With WC, we obtain for Fe3Ir (space group P4/mmm) a calculated electronic band gap of 0.00 eV.
With vdW-DF2, we obtain for Sc substituting for Yb in YbHg2 (space group P6/mmm) (1 in 12) an electronic DOS in a window of about ±0.4 eV centered on the Fermi energy of 0.594 states/eV per atom.
Calculations on ZnGa7 (space group Pm) with r2SCAN yield a volume of 18.9 A^3/atom.
Calculations on CaMgSe2 (space group P4/mmm) with GLLB-SC (remark: doubtful) yield an effective mass of electrons of 0.33 m_0.
Calculations on MgTa5Ru6 (space group Immm) with r2SCAN yield a fractional change in magnetic moment per fractional change in volume of 19.5 and a bulk modulus of elasticity of 241 GPa.
Calculations on the Ir3Ni–a-Al2O3 interface with r2SCAN with HSE06 band edges (remark: a learned potential made the glass; doubtful) yield a φBp of 3.435 eV.
With r2SCAN, we obtain for HfNbGe2Sb2 (space group P4mm) an average QTAIM charge of Hf of 1.49 e, an average QTAIM charge of Nb of 1.00 e, an average QTAIM charge of Ge of -0.55 e and an average QTAIM charge of Sb of -0.70 e.
Calculations on Ba4Pt2Ga3 (space group C2/m) with r2SCAN yield a bulk elastic modulus of 34 GPa.
Calculations on SiC (space group Cm) with r2SCAN yield a volume of 10.5 A^3/atom. Experiment gives SiC (R3m) a volume of 10.34 Å³/atom (diffraction).
With r2SCAN+rVV10 with HSE06 band edges, we obtain for a film of rutile cobalt(II) fluoride (100) on cubic beryllium selenide (110) an Ev(CoF2) - Ev(BeSe) of -2.57 eV and an Ec(CoF2) - Ec(BeSe) of -0.94 eV.
Calculations on holes in ZrSiO4 (space group I41/amd) with PBEsol on HSE06 bands (remark: Along at least one direction, the mobility isn't converged) yield a conductivity effective mass along a at 300 K of 1.8 m_0 and a conductivity effective mass along the c axis at 300 K of 6.3 m_0.
With PBEsol, we obtain for AlTa2O6 (space group P4_2/mnm) a shear modulus of 122 GPa and a modulus of elasticity in tension of 315 GPa.